formula & symmetry & system & theory & remark & result & experiment \\
\hline
ordered Al0.75Ga0.25P0.5As0.25Sb0.25 & Pmm2, no. 25 & - & PBEsol & doubtful & low-frequency dielectric constant 13 & - \\
Cs2NiBr5 & I4mm, no. 107 & - & r2SCAN+U+rVV10 & - & average volume per atom 36 Å3/atom & - \\
Zn2GeSiN4 & P21 & at 300 K & r2SCAN & - & lattice thermal conductivity along the a axis 44 W/(m·K); lattice contribution to the b-axis thermal conductivity 53 W/(m·K); LTC along the c-axis 46 W/(m·K) & - \\
KErTe2 & R-3m, no. 166 & - & r2SCAN+rVV10 & - & average volume per atom 34 Å3/atom & volume = 34.06 Å³/atom (diffraction) \\
Hf2CuGe & P21/m, no. 11 & - & r2SCAN & - & absorption cross section per unit volume of a small sphere in water from 400 to 700 nm 19 μm²/μm³; absorption cross section per unit volume of a small sphere in water from 700 to 1350 nm 7.6 μm²/μm³ & - \\
Ti2TaMoNb2C6 & C2, no. 5 & -1.5% (001) biaxial strain & PBEsol & - & lowest optical phonon frequency at Γ (imaginary shown as negative) 113.3 cm-1 & - \\
NiPdIn2 & Fm-3m, no. 225 & - & r2SCAN & - & absorption cross section per unit volume of a small sphere in water from 400 to 700 nm 20 μm²/μm³; absorption cross section per unit volume of a small sphere in water from 700 to 1350 nm 10 μm²/μm³ & - \\
KCdPdCl6 & C2, no. 5 & - & r2SCAN+rVV10 shifted to the HSE06 gap & - & calculated offset of the absorption onset above the band gap 0.05 eV; direct absorption onset at α = 10 μm⁻¹ 3.21 eV; direct contribution to the absorption coefficient at 589 nm 0.49 per μm; ideal solar cell efficiency for a 0.5 μm thick absorber with direct absorption only 10.1 % & - \\
Pb2(C2O4)Br2 & C2/m & - & HSE06 & - & calculated lowest direct bandgap 3.94 eV; calculated Eg^SOC 3.61 eV; calculated min. direct gap (incl. SOC) 3.65 eV & - \\
Ba6NiAu & P-31c, no. 163 & - & BEEF-vdW & - & average volume per atom 52 Å3/atom & - \\
ε-GaSe(0001) on top of SiS2(100) & - & - & r2SCAN+rVV10 & - & work of separation per unit area 0.12 J/m^2; shortest film–substrate distance 3.60 Å; interfacial dipole energy 0.06 eV & - \\
C18H20N4NiO6 & P-1, no. 2 & (1-10) surface plane, terminated by H (out of H2O), with H, half a layer of C, C, H (out of CH), C, H, C (out of CH), H, half a layer of C, CO, H, HO (out of H2O) and N beneath, from the bulk band edges & r2SCAN+rVV10 & - & surface electron affinity (EA) 1.7 eV & - \\